Measured properties

composition	unit cell volume (measured)
Y4Sb3 (I-43d, 28 atoms per cell, diffraction)	741.2 Å³, or 26.47 Å³ per atom
HoRh (Pm-3m, Z = 1, diffraction)	38.89 Å³, or 19.44 Å³ per atom
TaC (B1 (NaCl type), Fm-3m, Z = 4)	88.3 Å³, or 11.04 Å³ per atom
H4C5SN (C2221, 88 atoms per cell, 120 K, diffraction)	980.5 Å³, or 11.14 Å³ per atom
CrBr3 (rhombohedral layered, R-3, hexagonal axes, 24 atoms per cell, 300 K, hexagonal setting, X-ray powder diffraction)	622 Å³, or 25.92 Å³ per atom
Nb3Sn (Pm-3n, 8 atoms per cell)	148 Å³, or 18.49 Å³ per atom
MnS (red, wurtzite, P63mc, 4 atoms per cell)	88.61 Å³, or 22.15 Å³ per atom
W (bcc, Im-3m, 2 atoms per cell)	31.4 Å³, or 15.70 Å³ per atom
KCd13 (Fm-3c, Z = 8)	2622 Å³, or 23.41 Å³ per atom
TmTiGe (P4/nmm, Z = 2, powder X-ray diffraction)	119.1 Å³, or 19.85 Å³ per atom
ZnSnF6 (R-3, hexagonal axes, 24 atoms per cell, powder)	325.2 Å³, or 13.55 Å³ per atom
Mg2As2H4O9 (P21/c, Z = 4, 296 K, diffraction)	699.9 Å³, or 10.29 Å³ per atom